Simulation summary

Calculations on beta-LiAl (space group No. 227) with GGA-PBE yield a density of states within about 0.2 eV of the Fermi level of 0.178 states/eV per atom, a mean Fermi velocity of 5.529 10⁵ m/s, a Drude plasma energy (mean over directions) of 3.005 eV and a resistivity times mean free path, ρλ (mean over directions) of 32.27 10⁻¹⁶ Ω m². Calculations on KMgBi (space group P4/nmm) with revTPSS yield a mean electron effective mass of 0.07 m_e. With DFT-LDA, we obtain for demicheleite-(Cl) (BiSCl) (space group Pnma) (-4.5% uniaxial strain along [010]) a computed smallest direct gap of 1.954 eV. In experiments on unstrained BiSCl (SbSI type, Pnma), the band gap is 1.89 eV. Calculations on Cs2RbBr3 (space group No. 123) with an optimally tuned hybrid with spin-orbit coupling yield a computed band gap of 7.45 eV. With r²SCAN, we obtain for Be (space group No. 229) a volume of 7.8 Å³/atom. As measured, Be (P63/mmc) has a volume of 8.11 Å³/atom (diffraction). Calculations on TiMo2CN2 (space group P-6m2) with SevenNet-0 (machine-learned potential) yield an elastic constant C44 of 79.48 GPa, a Poisson's ratio (Hill average) of 0.355, a longitudinal speed of sound in a polycrystal of 7.676 km/s, a transverse speed of sound in a polycrystal of 3.635 km/s and an elastic Debye temperature of 558.8 K. Calculations on the TaWMo (110) surface (space group No. 107) (9.0 Å film) with EAM (force field) yield a surface energy of 2.23 J/m2. With Boltzmann equation in PBEsol, we obtain for CuAlTe2 (space group No. 122) a mean lattice thermal conductivity in PBEsol at 300 K of 11.7 W/(m K). Experiment gives it a thermal conductivity of 0.032 W/(cm K) (chalcopyrite). With r2SCAN+rVV10, we obtain for PtIrCl8 (space group No. 21) (no spin) a density of 4.68 g/cm³ and a cohesive energy of 3.06 eV/atom. With GGA-PBEsol, we obtain for Y3ZnC (space group Cmcm) a density of 5.24 g/cm³ and a states at Fermi level of 1.22 per eV per atom. With r²SCAN, we obtain for AuCu3-type YIn3 a density of 7.33 g/cm³, an energy above competing phases of -98 meV/atom, a cohesive energy of 3.36 eV/atom and a states at Fermi level of 0.49 per eV per atom. Calculations on Cr7Se9Cl3 (space group No. 8) with r²SCAN yield a density of 4.78 g/cm³, an energy above competing phases of 34 meV/atom and a cohesive energy of 3.64 eV/atom.